DFT results

crystal, symmetry, case, method, result, measured
CaFeOSe, "Pnma, #62", -, HSE06, theoretical band-gap energy 3.05 eV, "optical gap = 1.83 eV (taking the gap as indirect, at room temperature, by optical absorption, on a single crystal)"
BaSbH, P1, -3% biaxial strain in the (010) plane, r2SCAN, directionally averaged hole effective mass (harmonic mean) 0.426 m_e, -
In3Al4P4As3, R3m, -, AK13, effective mass of electrons 0.23 m_e, -
SrLaAgTe3, Cmcm, -, r²SCAN+rVV10 and r²SCAN, averaged LO-phonon energy ELO 17 meV, -
Ni3Rh3Ir2, "C2/m, #12", -, r2SCAN, elastic tensor component C11 485 GPa; elastic tensor component C12 125 GPa; elastic tensor component C13 199 GPa; elastic tensor component C22 469 GPa; elastic tensor component C23 192 GPa; elastic tensor component C33 397 GPa, -
tetragonal HfSiO4(101) with an orthorhombic InI(111) overlayer, -, -, r²SCAN+rVV10, work of separation W_sep 0.98 J m-2; smallest cross-interface atomic separation 2.33 Å; interface dipole Δ 0.93 eV, -
Ca2AuGa3, "Cm, #8", "ε_[001] = -1.6%, uniaxial", r2SCAN, DOS within ~0.2 eV of EF 0.359 states/eV per atom; strain energy 1.278 meV atom⁻¹; uniaxial stress σ (positive in tension) -1.393 GPa, -
FeGeS, "Pmn21, #31", -, r2SCAN, net magnetic moment μ 0.00 Bohr magnetons per atom, -